Simulation summary

Calculations on K3Nb2S11 [C2/c] with mTASK (remark: doubtful: the differences between the cells may be largely numerical noise or rounding) yield an electron effective mass of 1.14 electron masses.
Calculations on RbSr(BH4)3 [Pna21] with hybrid DFT (HSE06) yield an electronic permittivity of 2.45, a refractive index of 1.57, a birefringence of 0.003, a reflectance below the gap of 0.049 and an electronic polarisability of 14.9 Å³ per formula unit.
With DFT (r2SCAN), we obtain for the F-Sb pair (F_i–Sb_Ge) in Ge-I a binding energy (positive if they attract) (Sb_Ge(+1) + F_i(-1) → Sb_Ge–F_i(0)) of 0.41 eV.
Calculations on Si-site P (PSi) in Si2SeS3 [No. 8] with r²SCAN+rVV10 with HSE06 band edges yield an emission width at 300 K (electron capture at charge +1) of 0.44 eV.
Calculations on Mg2Cu2Zn [Immm] with DFT (r2SCAN) yield a unscreened plasma energy of free electrons of 7.73 eV, a least unscreened plasma energy over polarisations of 6.11 eV, a lowest plasmon of 11.88 eV, a plasmonic quality −ε1/ε2 at 633 nm of 1.7, a sunlight absorbed by an opaque piece of 20 % and a daylight through a 10 nm film of 32 %.
With r²SCAN with the coupling to phonons, we obtain for La2PSe [No. 166] a Sommerfeld coefficient γ in r2SCAN of 4.78 mJ/(mol K²).
With derived from displacements and Berry phases for the dielectric response (r²SCAN), we obtain for Gd9Ti6NbO28 [No. 6] a mean frequency of the polar vibrations of 101 cm⁻¹.
With r²SCAN+U and HSE06, we obtain for BaSrNi4V4O16 [No. 120] a strongest infrared line of 767 cm-1, a strongest infrared line's intensity of 6816 km/mol, a total infrared intensity of 19613 km/mol and a highest polar longitudinal frequency of 915 cm-1.
With r²SCAN with HSE06 band edges, we obtain for H at an interstitial site (H_i) in Sr2InTaO6 [No. 14] a transition level above valence band (+1/-1) of 4.28 eV and a transition level below conduction band (+1/-1) of 1.56 eV.
Calculations on HfWO4 [P4/nmm] with DFT (r2SCAN) yield a density of states within about 0.4 eV of the Fermi level of 0.684 states/eV per atom.
With r²SCAN+rVV10, we obtain for Hg3SnTe2F6 [No. 12] a calculated least direct gap with spin-orbit coupling of 2.81 eV.
With DFT (r2SCAN), we obtain for half-Heusler LiAlSi (remark: signs depend on the cell's orientation) an ions' part of the Pockels coefficient (r41) of -0.25 pm/V.
With DFT (r2SCAN), we obtain for Cs5CuSb2 [R-3m] a volume of 44.9 Å³ per atom.
Calculations on Dy2UC3 [No. 12] with DFT (r2SCAN) yield a shear modulus of 88 GPa and a Young's modulus of 223 GPa.
With DFT (r2SCAN), we obtain for CsPd2F5 [No. 74] a vibrational free energy (50 K) of 41 meV/atom, a vibrational free energy (100 K) of 37 meV/atom, a vibrational free energy (200 K) of 18 meV/atom, a vibrational free energy (298 K) of -10 meV/atom, a vibrational free energy (600 K) of -136 meV/atom and a vibrational free energy (1000 K) of -362 meV/atom.
In experiments on MnH6SO6 (P212121), the volume is 9.38 Å³/atom (295 K, diffraction). Calculations on MnSO3·3H2O [P21/c] with r²SCAN+U+rVV10 yield a volume of 8.9 Å³ per atom.
With hybrid DFT (HSE06), we obtain for LiTlPdF6 [No. 102] a calculated band gap of 3.31 eV.
With r²SCAN shifted to the HSE06 gap, we obtain for LaBiO3 [R-3] a refractive index at long wavelengths of 2.17, an electronic permittivity of 4.72, a refractive index at 589 nm of 2.24, a birefringence at long wavelengths of 0.039, a birefringence at 589 nm of 0.047 and a Abbe number of 24.
With PET-OMat-S (machine-learned potential), we obtain for Ba2Al7Ge [No. 115] a lowest optical phonon at the zone centre (negative if imaginary) of 52.49 cm⁻¹.
Calculations on I4/mmm HfH2(101) on P63mc ZnO(11-20) with r²SCAN+rVV10 (remark: this method failed a lab check: work of separation) yield a work of separation of 1.87 J/m².
Calculations on RbBeCl3 [No. 36] (+2.4% axial strain along [001] at fixed cross-section) with DFT (PBEsol) yield a lowest optical phonon at the zone centre (negative if imaginary) of 31.23 cm⁻¹, a mean electronic relative permittivity of 2.521 and a long-wavelength refractive index (mean over directions) of 1.588.
With diffusion Monte Carlo on cohesion (with LDA's fixed nodes, against r²SCAN), we obtain for BeO [P42/mnm] a correction by diffusion Monte Carlo to the cohesive energy of -0.20 eV per atom.
Calculations on the (0 0 1) surface plane of Ba2InIrO6 [No. 12] (terminated by a half layer of In over BaO, from the bulk band edges) with DFT (r2SCAN) yield a surface electron affinity of 4.02 eV.
Calculations on BiMgIO6 [No. 149] (temperature: 300 K) with DFT (r2SCAN) yield a lattice thermal conductivity of 4.9 W/(m K), an isotopically pure lattice thermal conductivity of 4.9 W/(m K), a lattice thermal conductivity in 100 nm grains of 3.5 W/(m K), a lattice thermal diffusivity of 2.0 mm²/s, an isochoric heat capacity of 2.40 MJ/(m³ K) and a heat capacity weighted anharmonic linewidth percent of frequency of 1.5.